Calculated properties

PBE+D3(BJ) run on GaInN2 in R3m finished: V/N = 13.7 Å³ per atom
r²SCAN+rVV10 run on orthorhombic NaKTe3 in Pmmn, No. 59 finished: V/N = 33.1 Å³ per atom
CHGNet 0.3.0 (machine-learned potential) run on wurtzite ZnS, under biaxial strain of -3% in the (0001) plane finished: E_strained − E_unstrained = 14.25 meV per atom, average of the two in-plane principal stresses (tension taken as positive) = -4.110 GPa
PBE run on NiTa2O6 in P42/mnm, spins alternating (001) planes finished: maximum spin magnetic moment on a single atom = 1.533 Bohr magnetons; vs experimental value: NiTa2O6 (P42/mnm): ordered moment 1.6 μB (for Ni, 1.5 K, neutron powder diffraction)
r²SCAN+rVV10 run on orthorhombic WBi2O6 in Aea2, No. 41 finished: V/N = 13.6 Å³ per atom; vs experimental value: WBi2O6 (Pca21): volume 13.55 Å³/atom (diffraction)
PBE+rVV10L run on D022 Pd3Nb in I4/mmm, No. 139 finished: V/N = 15.4 Å³ per atom; vs experimental value: volume 14.90 Å³/atom (diffraction)
HSE06 run on rocksalt CaTe in Fm-3m, No. 225, at 4 gigapascals finished: calculated direct band gap = 3.374 eV
r²SCAN+rVV10 run on tetragonal YbCsP in P4/nmm, No. 129 finished: net magnetization = 0.00 μB/atom
r²SCAN run on Pr2Dy3Au4 in P63/mcm (remark: 4f moments left out) finished: net magnetization = 0.00 μB/atom
r²SCAN run on orthorhombic HfPbS3 in Pnma, No. 62 finished: shear modulus G = 21 GPa, E = 51 GPa
PBE run on cubic SrBa3O4 in Pm-3m, No. 221 finished: calculated E_gap = 2.23 eV
PBEsol run on fluorite-type SrCl2 in Fm-3m, No. 225 finished: bulk modulus K = 38 GPa; vs experimental value: bulk modulus 34.3 GPa
r²SCAN run on VTaC2 in P-6m2 (remark: without LO-TO splitting) finished: maximum zone-center phonon frequency (no LO-TO splitting) = 780 cm^-1
SevenNet-0+D3(BJ) (machine-learned potential) run on monoclinic Al2GaB3N6 in Cm, No. 8 finished: θD^el = 869.1 K
r²SCAN+rVV10 run on rhombohedral Zr6BeBa3Cl18 in R-3c, No. 167 finished: E_f = -2.29 eV/atom
r²SCAN run on CuPt2O4 in P42/mmc finished: shear modulus G = 55 GPa, E = 151 GPa
r²SCAN run on tetragonal Ga5CuS4 in I-4, No. 82 finished: net magnetization = 0.00 μB/atom
HSE06 run on monoclinic Ta3O6N in Cc, No. 9 finished: calculated E_gap = 3.11 eV
HSE06@PBE run on matlockite-type BaFBr in P4/nmm, No. 129 finished: calculated direct band gap = 5.988 eV; vs experimental value: band gap 8.3 eV (excitation spectrum threshold)
PBE run on D022 Al3Ti, at 3 gigapascals finished: lowest optical-branch frequency at the BZ center (negative for an imaginary mode) = 202.4 cm^-1
r²SCAN+rVV10 run on trigonal CdAgLaCl6 in P-3, No. 147 finished: ρ = 4.71 g cm⁻³, atomization energy per atom = 3.67 eV/atom
PBEsol run on TaTiMo in P3m1 (remark: without LO-TO splitting) finished: maximum zone-center phonon frequency (no LO-TO splitting) = 216 cm^-1
r²SCAN run on orthorhombic Co3Rb2S4 in Ibam, No. 72 finished: ρ = 3.85 g cm⁻³, decomposition energy ΔEd (compound minus competing phases) = -39 meV per atom, atomization energy per atom = 3.90 eV/atom
PBE run on cubic perovskite ZrBaO3, +1.5% [001] uniaxial strain finished: E_strained − E_unstrained = 2.474 meV per atom, stress along the uniaxial loading direction (positive for tension) = 3.584 GPa
r²SCAN run on cubic Pb3Lu in Pm-3m, No. 221 finished: net magnetization = 0.00 μB/atom
r²SCAN run on orthorhombic CuCsO in Cmcm, No. 63 finished: calculated Kane parameter Ep for the transition across the lowest direct bandgap = 0.70 eV
PBE run on cubic CuCr3C in Pm-3m, No. 221 finished: V/N = 11.1 Å³ per atom
an optimally tuned hybrid (PBE-based, with a spin-orbit correction) run on tetragonal GaZnBO4 in I-4, No. 82 finished: calculated band gap indirectness (E_dir − Eg) from the optimally tuned hybrid = 0.23 eV
r²SCAN+rVV10 run on rhombohedral Y2CaK2Se5 in R3m, No. 160 finished: E_f = -2.07 eV/atom
r²SCAN run on monoclinic ZnCu2SiTe4 in Pc, No. 7 finished: ρ = 5.71 g cm⁻³, decomposition energy ΔEd (compound minus competing phases) = 10 meV per atom, atomization energy per atom = 3.10 eV/atom; vs experimental value: ZnCu2SiTe4 (stannite, I-42m): density 5.77 g/cm³ (300 K, X-ray)
r²SCAN run on LuOF in P21/c finished: ρ = 8.74 g cm⁻³, decomposition energy ΔEd (compound minus competing phases) = -21 meV per atom, atomization energy per atom = 6.83 eV/atom
r²SCAN run on δ-TiH2, at 4 gigapascals finished: calculated E_gap = 0.00 eV; vs experimental value: TiH2 (Fm-3m) at ambient pressure: band gap 0 eV (metallic, no gap)